- monoclinic Cu₂AlBS₄ (Pc): r2SCAN+rVV10 volume 16.0 Å³ per atom
- 2H-SiC (P6₃mc), -0.75% biaxial strain in the (10-10) plane: GFN1-xTB (tight binding) volume 11.2 Å³ per atom [experiment: unstrained SiC (P63mc): volume 10.34 Å³/atom (diffraction)]